First-principles data

With r2SCAN, we obtain for Pt₃Zr₅ (space group P6₃/mcm, #193) a net moment of 0.00 μB per atom.
With r2SCAN+rVV10, we obtain for LuCoIn4Sn (space group P4/mmm) a largest atomic moment of 0.91 μB, a magnetisation of 0.00 T, a size of the spin polarisation at Fermi level of 0.00 % and a lead of parallel spins over the best other order of -13 meV per magnetic atom.
Calculations on In₂AgCuPd₂Zr₂ (space group P-4m2, #115) with r2SCAN yield a mean Bader charge (Zr) of 1.59 e, a mean Bader charge (Pd) of -1.14 e, a mean Bader charge (Cu) of -0.55 e, a mean Bader charge (Ag) of -0.63 e and a mean Bader charge (In) of 0.14 e.
Calculations on the (001) surface of Ba4As2Te (space group I41/amd) (ending in half a plane of Te over 2 Ba, from the bulk band edges) with HSE06 yield a surface ionization energy of 3.30 eV.
Calculations on the (01-12) Ca₃GeN₃ surface (space group R-3, #148) with r2SCAN yield a surface energy of 1.02 J/m².
With r2SCAN, we obtain for Au₄ZrY (space group P4/mmm, #123) a field gradient Vzz (Y) of -0.85 ×10²¹ V/m², a field gradient's asymmetry (Y) of 0.00, a field gradient Vzz (Zr) of -3.51 ×10²¹ V/m², a field gradient's asymmetry (Zr) of 0.00, a quadrupole coupling size (Zr) of 14.9 MHz and a highest NQR line (Zr) of 4.48 MHz.
With r2SCAN+U+rVV10, we obtain for TiAlSe₃ (space group P2₁2₁2₁, #19) an energy of formation of -1.11 eV per atom.
Calculations on V₂Cr₂MgS₈ (space group Imm2, #44) with r2SCAN yield a rms displacement along one axis at 0 K (Mg) of 0.056 Å, a rms displacement along one axis at 0 K (Cr) of 0.045 Å, a rms displacement along one axis at 0 K (V) of 0.049 Å and a rms displacement along one axis at 0 K (S) of 0.051 Å.
With r2SCAN+rVV10, we obtain for Nb₇Ta₈CrS₈ (space group P4mm, #99) a largest atomic moment of 3.15 μB, a magnetisation of 0.00 T, a size of the spin polarisation at Fermi level of 0.00 % and a lead of parallel spins over the best other order of -17.7 meV per magnetic atom.
With r2SCAN, we obtain for the (10-10) surface of Sc5Te3 (space group P63/mcm) (ending in Te over Sc) a tensile surface stress averaged over directions of 1.5 N/m.
With r2SCAN, we obtain for Ba6Au3O (space group Cmc21) a theoretical band gap of 0.00 eV.
Calculations on ScPd2Ga on Si(110) with r2SCAN yield an interface energy of 0.37 J/m².
With r2SCAN+rVV10, we obtain for P6₃/mmc TiSe(10-10)/Im-3m W(100), fit 2 a work of separation of 3.61 J/m², a shortest distance across of 2.52 Å and a contact potential of -0.297 eV.
Calculations on AgK₄Cl₆ (space group P4/mnc, #128) with r2SCAN+rVV10 yield an electron mass (along c) of 0.62 m_e.
With r2SCAN+rVV10, we obtain for Fm-3m NaF(100)/P-3m1 MgBr₂(0001) a work of separation of 0.20 J/m², a shortest distance across of 3.11 Å and an interface dipole of -0.21 eV.
Calculations on a Sn-on-Y antisite in SnYF₇ (space group P2₁/c, #14) (growth conditions giving the lowest defect formation energy) with r2SCAN with HSE06 band edges yield a formation energy with Fermi level at valence band top (charge +1) of -4.23 eV and a formation energy with Fermi level at valence band top (charge -1) of 5.91 eV.
Calculations on AlMg₂La₈ (space group C2/m, #12) with r2SCAN yield a quadrupole coupling size (Al) of 1.72 MHz and a highest NQR line (Al) of 0.464 MHz.
With r2SCAN, we obtain for Zn₃Rh₄Zr (space group P4/mmm, #123) a resistivity times mean free path along worst axis of 15.7 ×10⁻¹⁶ Ω m².
With r2SCAN, we obtain for MgTi2MnIr2Ga2 (space group P-4m2) a Neel temperature of 369 K, a mean field temperature of 533 K, a Curie Weiss temperature of -458 K, a magnon bandwidth of 67 meV and a fastest magnon speed of 29 km/s.
Calculations on YTe (space group P4/nmm) with optB88-vdW yield a volume of 29.4 Å³ per atom. As measured, YTe (Fm-3m) has a volume of 28.30 Å³/atom (diffraction).
Calculations on Hf4Ni7Ge6 (space group Im-3m) with r2SCAN yield an energy of formation of -0.58 eV per atom.
With r2SCAN, we obtain for Rh₂NiCaB (space group P4/mmm, #123) a field gradient Vzz (Ca) of -0.70 ×10²¹ V/m², a field gradient's asymmetry (Ca) of 0.00, a quadrupole coupling size (Ca) of 0.695 MHz, a highest NQR line (Ca) of 0.149 MHz, a field gradient Vzz (Ni) of 0.67 ×10²¹ V/m² and a field gradient's asymmetry (Ni) of 0.00.
With r2SCAN+U, we obtain for CrDyTeO₆ (space group P-31c, #163) (temperature: 300 K) a lattice thermal conductivity (a) of 12 W/(m K), a lattice thermal conductivity (b) of 12 W/(m K) and a lattice thermal conductivity (c) of 10 W/(m K).
With r2SCAN+U, we obtain for Hf₂UBa₃O₉ (space group P-3m1, #164) a net moment of 0.13 μB per atom.